TmNi3Ga2 in No. 191 by r2SCAN → bulk modulus B 144 GPa
indium monotelluride in No. 160 by DD-r²SCANH → calculated smallest valence-to-conduction band gap at the same k-point 1.199 eV [experiment: InTe (I4/mcm): band gap = 0.22 eV (polycrystal, optical absorption)]
ZnGeTeO6 in P312, at 600 K by r2SCAN → lattice thermal conductivity κ_L in the a direction 4.1 W m-1 K-1, b-axis lattice thermal conductivity 4.1 W m-1 K-1, κ_L along c 2.8 W m-1 K-1
ScHf2Co4Si4 in No. 71 by r2SCAN → elastic modulus c44 105 GPa, elastic modulus c55 123 GPa, elastic modulus c66 136 GPa
cubic Rb2O(111) grown on tetragonal Na2HgO2(001), fit 3 by r²SCAN+rVV10 with HSE06 band edges → valence band offset (film relative to the substrate) 1.91 eV, conduction band offset (film relative to the substrate) 1.86 eV
La2SnGe2 in No. 127 by r2SCAN → rigidity modulus 21.0 GPa, elastic modulus (E) 56.9 GPa, Poisson ratio 0.35, crystal density 6.76 g cm⁻³, bulk modulus −V(∂P/∂V) 64.3 GPa, elastic anisotropy index Aᵁ 2.9
ZnWS4 in I-4 by r²SCAN+rVV10 → magnetization M 0.00 μ_B/atom
PdP2 in C2/c, P vacancy by r²SCAN with HSE06 band edges (remark: further charges may be stable) → acceptor ionization energy (0/−1) 0.33 eV, E_c − ε(0/−1) 0.67 eV
LaScAu4Zn2 in No. 166 by r2SCAN → DOS at E_F with SOC 0.60 per eV per atom
Ba2MnAs2 in No. 72 by r2SCAN → average spin moment per Mn atom including induced moments 4.79 μ_B
CsAgF2 in No. 63 by r2SCAN → average QTAIM atomic volume of Cs 31.1 Å³, average QTAIM atomic volume of Ag 20.0 Å³, average QTAIM atomic volume of F 14.6 Å³
CaAg2SnF8 in No. 10 by r2SCAN → energy above the hull (EAH) 77 meV/atom, energy of cohesion 4.04 eV per atom, crystal density 5.05 g cm⁻³, formation energy with SOC -2.531 eV per atom
Mn2PS6 in No. 162 by HSE06 → calculated E_g (monolayer) 0.17 eV
In2TaAlB8 in P6/mmm by HSE06 → volume per atom 11.2 A^3/atom
InSbSe in No. 6, at a temperature of 600 K by r²SCAN+rVV10 → median heat-carrier MFP 16 nm, median speed of heat-carrying phonons 1.3 km s⁻¹, κ-weighted median phonon relaxation time 12 ps
tetragonal CoSn2(101)/A15 Nb3Au(110) by r²SCAN+rVV10 → work of separation W_sep 3.28 J m⁻², shortest interatomic distance across the interface 2.49 Å, work function difference (film minus the substrate) 0.27 eV
C4H4O5N in No. 2 by r²SCAN+rVV10 → energy above the hull (EAH) 157 meV/atom, energy of cohesion 5.01 eV per atom, crystal density 1.90 g cm⁻³
InPSe3S in P1 by r²SCAN+rVV10 → bandgap pressure coefficient α_P -82.9 meV/GPa, calculated dE_g/d ln V 1.97 eV, calculated change in the smallest direct energy gap per unit volumetric strain 0.45 eV, bulk modulus −V(∂P/∂V) 23.8 GPa
Ga3O in No. 182 by PBEsol → density of states N(E) averaged over approximately E_F ± 0.2 eV 0.194 states/eV per atom
silver sulfide in No. 63 by r2SCAN → static relative permittivity 12.1 [experiment: Ag2S (P21/c): static permittivity = 10 (300 K)]
Fr2AuCl5 in No. 123, using the Fr2CuCl5 cell parameters by HSE06 → lowest optical-branch frequency at the BZ center (negative for an imaginary mode) -233.2 cm^-1
CaCu2S2 in No. 164 by r²SCAN+rVV10 → volume per atom 16.9 A^3/atom
Ca2Pt3O8 in R-3m, at 600 K by r2SCAN → cubic anharmonic force as a percentage of the harmonic force at classical thermal displacements 19, % of heat-carrying phonon scattering from 4ph processes 6, percentage of lattice thermal conductivity from wave-like tunnelling 3
chalcopyrite ZnGeP2 in I-42d by r²SCAN, Reuss's bound at 300 K → bulk modulus B 82 GPa [experiment: bulk modulus = 79 GPa (energy-dispersive x-ray diffraction in a diamond anvil cell)]